Simulation summary

Compound; Symmetry; Case; Theory; Result; expt.
EuAl2Ge2; P-3m1; (11-20) slab, film 8.4 angstroms in thickness; rVV10+U+SOC; work function 3.7 eV; -
Na6ZnCl8; Fm-3m; -; DFT-r2SCAN; theoretical band gap 5.1 eV; -
CuAl2AsSe2; I-4m2; -; DFT-HSE06; lowest zone-center optical phonon frequency (negative if imaginary) 66.55 cm⁻¹; -
C40 VSi2; -; -; SevenNet-l3i5 (machine-learned potential); volume per atom 13 Å³ per atom; volume 12.82 Å³/atom (diffraction)